* Ag1 S8 Y5 in I-4, No. 82: r²SCAN mean Bader effective charge QB of Ag 0.50 e, mean Bader effective charge QB of Y 2.02 e, mean Bader effective charge QB of S -1.33 e
* ordered GaSb0.125As0.875 in F-43m, No. 216: r²SCAN ⟨ε_static⟩ 14.4, average polar optical phonon energy ħω_po 34 meV, ⟨ħω_ph⟩ 22 meV
* As1 P2 S3 Sc6 in C2/m, No. 12: r²SCAN shear modulus 68.9 GPa, E 168 GPa, negative ratio of transverse to axial strain 0.22, D_calc 3.74 g/cm³, bulk modulus (K) 99.4 GPa, AU 0.35
* Ag1 Al1 Ca2 in P21/m, No. 11: r²SCAN plasma energy ħω_p 3.82 eV, Fermi velocity vF (rms) 4.97 ×10⁵ m/s, ρ·λ 18.9 ×10⁻¹⁶ Ω m², ωp,min 2.35 eV, largest principal value of ωp 5.53 eV, ρλ product along the best axis 9.79 ×10⁻¹⁶ Ω m²
* C6H4ClNO2 in P-1, No. 2: PET-OMat-S+D3(BJ) (machine-learned potential) volume per atom 11.0 Å³ per atom; vs lab value: volume 11.04 Å³/atom (90 K, diffraction)
* Ag2 O6 Si1 Te1 in R3, No. 146: r²SCAN minimum optical phonon frequency ω_min at the Γ point (imaginary modes negative) 79.34 cm-1
* Au2 La3 Zn4 in C2/m, No. 12: r²SCAN electronic DOS at the Fermi energy 0.71 per eV per atom
* Al1 Pd1 Ti4 in P4/mmm, No. 123: r²SCAN electronic DOS at the Fermi energy 0.61 per eV per atom
* Bi1 Ge8 Mg16 P31 Sn8 in P1, No. 1: r2SCANh ΔHf -0.39 eV atom⁻¹
* F2 H1 Na1 in Pnnm, No. 58: r²SCAN (remark: doubtful) direction-averaged hole mass mh (harmonic mean) 7.018 m_0
* Y2Ge2O7(100)/RbLuSe2(0001): r2SCAN+rVV10 d_min (film–substrate) 2.72 angstrom
* Cs(110)/ZnGa2O4(110): r2SCAN+rVV10 d_min (film–substrate) 2.62 angstrom, interface dipole Δ -2.26 eV
* cubic BaNiO3, with the lattice vectors of SrNiO3: r²SCAN mean distance to the closest neighbouring atom 2.059 angstrom, average Ba-site bond length (12 nearest neighbors) 2.689 angstrom
* Be1 C1 N2 in I-42d, No. 122, point defect V_{Be}: r2SCAN with HSE06 band edges zero-phonon energy for electron capture at a centre of charge -1 3.41 eV, Franck–Condon relaxation energy on electron trapping by the -1 charge state 0.71 eV, mean phonon energy of the q → q − 1 electron-capture transition with q = -1 97 meV, S (Huang–Rhys, lower bound) for e⁻ capture at q = -1 7.3, classical electron capture barrier for charge state -1 2.59 eV, vertical emission energy for radiative electron capture by the -1 state 2.70 eV
* Ca(HSeO3)2·H2O in P-1, No. 2, n-type conduction: r2SCAN+SOC Seebeck coefficient at 600 K and a carrier concentration of 1e+18 cm⁻³ -672 μV/K, Seebeck coefficient at 600 K and a carrier concentration of 1e+19 cm⁻³ -473 μV/K, Seebeck coefficient at 600 K and a carrier concentration of 1e+20 cm⁻³ -277 μV/K, Seebeck coefficient at 600 K and a carrier concentration of 1e+21 cm⁻³ -92 μV/K
* Cu4 Ge4 Nd3 in Immm, No. 71: r²SCAN C44 36.4 GPa, C55 68.4 GPa, C66 78.5 GPa
* MoSi2-type Au2Al in I4/mmm, (100) surface, 10.0 Å film: GGA-PBEsol vacuum work function 4.65 eV
* Ag1 Cu1 Hg1 Si1 Te4 in I-4, No. 82: HSE (remark: doubtful: it includes the strain energy of another functional's geometry) ΔH_mix relative to Cu2HgSiTe4 (I-42m) and Ag2HgSiTe4 (I-42m) 2.124 meV per atom
* F8 Ga2 Sn1 in P-3m1, No. 164: r²SCAN volume per atom 14.3 Å³ per atom
* BaCoO2 in P3121: r2SCAN+U shear modulus 32 GPa, E 85 GPa
* Mo1 Nb2 Ti1 in P4/mmm, No. 123, ε_[001] = -0.5%, uniaxial: r²SCAN volume per atom 17.1 Å³ per atom
* hexagonal ZnSe(11-20) slab, ZnSe-terminated, with ZnSe beneath, from the bulk band edges: HSE CBM depth below vacuum 3.78 eV; vs lab value: ZnSe (F-43m): surface electron affinity 4.09 eV (300 K)
* AgInO2(01-12) covered by AlP(110): r2SCAN+rVV10 with HSE06 band edges valence-band edge of the film above that of the substrate 0.82 eV, conduction-band edge of the film above that of the substrate 1.46 eV
* Ti4AgAl5 in P4/mmm: vdW-DF3-opt1 density of states N(E) averaged over approximately EF ± 0.2 eV 0.745 states/eV per atom
* Al1 Co1 Mn2 in F-43m, No. 216, ε_[001] = +0.5%, uniaxial: HLE17 net magnetic moment μ 2.07 Bohr magnetons per atom; vs lab value: unstrained Al1 Co1 Mn2 (inverse Heusler, F-43m): saturation moment per atom 0.5 μB
* Br8 Na1 Np2 Rb1 in P-1, No. 2: r2SCAN+rVV10 magnetic moment at the Np site 3.74 μ_B
* C6Al2Cl10N2S4 in P-1, +2% uniaxial strain along [001]: HSE06+D3 calculated Eg 1.53 eV
* K3 Nb1 Se4 in Pnma, No. 62, point defect W_{Nb}: DD-RSH-CAM (+/0) level relative to the valence band maximum 1.98 eV, (+/0) level's depth below the conduction band minimum 1.61 eV, (0/-) level relative to the valence band maximum 2.90 eV, (0/-) level's depth below the conduction band minimum 0.69 eV
* Ba2HfTaS6 in R-3m: r²SCAN mean Bader effective charge QB of Ba 1.58 e, mean Bader effective charge QB of Hf 2.11 e, mean Bader effective charge QB of Ta 2.04 e, mean Bader effective charge QB of S -1.22 e
* Pt2 Sn3 in P63/mmc, No. 194, point defect Rh_{Sn} (6-fold site), x_Rh = 16.7%: HSE density of states N(E) averaged over approximately EF ± 0.4 eV 0.379 states/eV per atom
* Al5 Au1 Rh4 in P4/mmm, No. 123: r²SCAN electronic DOS at the Fermi energy 0.25 per eV per atom
* In4 S7 Sr1 in Pmmn, No. 59: r2SCAN+rVV10 electron band mass 0.29 m_0